{"compound": "a-Al50N50", "system": "point defect H_N, mean of the individual site values, EF at the valence band top, Δμ = 0 relative to the H2 and N2 molecules", "method": "DFT (r2SCAN)", "remark": "the same calculation in HSE06 failed its lab check in oxides; a learned potential made the glass", "formation energy of the +2 charge state [eV]": 1.33, "formation energy of the +1 charge state [eV]": 2.74, "formation energy of the 0 charge state [eV]": 3.89}
{"compound": "Np2Cl8F", "space_group": "P-1", "method": "r2SCAN+rVV10", "magnetic moment on the neptunium atom [Bohr magnetons]": 2.38}
{"compound": "Zr3NiCuAuAl3", "space_group": "P-6", "method": "DFT (r2SCAN)", "absorption cross section per unit volume of a small sphere in water from 400 to 700 nm [μm²/μm³]": 15, "absorption cross section per unit volume of a small sphere in water from 700 to 1350 nm [μm²/μm³]": 4.8}
{"compound": "CsSbSe2", "space_group": "P2_1/c", "system": "121Sb Mössbauer spectrum", "method": "r2SCAN+rVV10", "Sb isomer shift δ (vs. InSb) [mm/s]": -4.29, "Sb Mössbauer quadrupole coupling constant e²qQ [mm/s]": 9.98, "zz component of the Sb electric-field-gradient tensor in its principal axis system [×10²¹ V/m²]": -22.8, "asymmetry parameter of the electric field gradient at Sb": 0.73}
{"compound": "Mg6CdZnO8", "space_group": "P4/mmm", "system": "free carriers (electrons)", "method": "r2SCAN+SOC", "Seebeck coefficient S at room temperature and doping concentration 1e+18 cm⁻³ [μV K⁻¹]": -354, "Seebeck coefficient S at room temperature and doping concentration 1e+19 cm⁻³ [μV K⁻¹]": -169, "Seebeck coefficient S at room temperature and doping concentration 1e+20 cm⁻³ [μV K⁻¹]": -48}
{"compound": "Tl2TcF6", "space_group": "P-3m1", "method": "r2SCAN shifted to the HSE06 gap", "n∞": 1.78, "high-frequency relative permittivity": 3.17, "n(589 nm)": 1.81, "Δn(λ → ∞)": 0.028, "optical birefringence at 589 nm": 0.029, "Abbe's number": 40}
{"compound": "Rb2LaPuO6", "space_group": "Fm-3m", "method": "r2SCAN+U", "maximum integrated spin magnetization within an atomic sphere [Bohr magnetons]": 1.28}
{"compound": "ZrNb2Al", "space_group": "P4/mmm", "method": "PET-OMAD-S (machine-learned potential)", "remark": "without LO-TO splitting", "maximum zone-center phonon frequency (no LO-TO splitting) [cm^-1]": 321}
{"compound": "Hf4MoGa", "space_group": "P4/mcc", "system": "at the lattice parameters of Hf4FeGa", "method": "DFT (LDA)", "mean density of states in a window of roughly ±0.4 eV centred on EF [states/eV per atom]": 0.999}
{"compound": "Mn2Zn2C", "space_group": "P-3m1", "system": "double counting: fixed, bands: r2scan, kelvin: 600", "method": "r2SCAN+DMFT at 600 K with a fixed double counting", "share of the density of states projected onto magnetic ions at the poorer gap edge in dynamical mean-field theory (0 if there is no gap or a wide band sets it) [%]": 0.00}
{"compound": "CaGaAlS4", "space_group": "Cmcm", "method": "DFT (r2SCAN)", "C11 [GPa]": 108, "C12 [GPa]": 24.8, "C13 [GPa]": 24.0, "C22 [GPa]": 126, "C23 [GPa]": 40.6, "C33 [GPa]": 134}
{"compound": "AuCu3", "space_group": "I4/mmm", "method": "BEEF-vdW", "heat of formation [eV/atom]": 0.0, "expt.": "AuCu3 (Pm-3m): formation enthalpy = -29 kJ/mol (320 K)"}
{"compound": "Lu2Cu2SrPbS6", "space_group": "Amm2", "system": "+1.5% uniaxial strain along [100], other dimensions held", "method": "MACE-MPA-0 (machine-learned potential)", "energy difference ΔE with respect to the unstrained lattice [meV atom⁻¹]": 1.462, "uniaxial stress σ (positive in tension) [GPa]": 1.444}
{"compound": "(H3O)Cl", "space_group": "R3m", "method": "r2SCAN+rVV10", "hole effective mass mh* in the (001) plane [mₑ]": 3.3, "hole effective mass along the c axis [mₑ]": 1.4}
{"compound": "AlTi2O5", "space_group": "Cmcm", "method": "spin-polarised G₀W₀@HSE06 (with r2SCAN+U's spin-orbit coupling added)", "CBM spin splitting (G0W0+SOC, HSE06 starting point) [eV]": 0.29, "separation between the CBM and the lowest empty d state in spin-orbit-corrected one-shot GW starting from HSE06 [eV]": 0.00}
{"compound": "Be2GeSiP4", "space_group": "I-4", "system": "point defect C_P, under the most favorable growth conditions for the defect", "method": "r2SCAN with HSE06 band edges", "E_form at the VBM (q = 0) [eV]": 2.59, "E_form at the VBM (q = -1) [eV]": 2.65}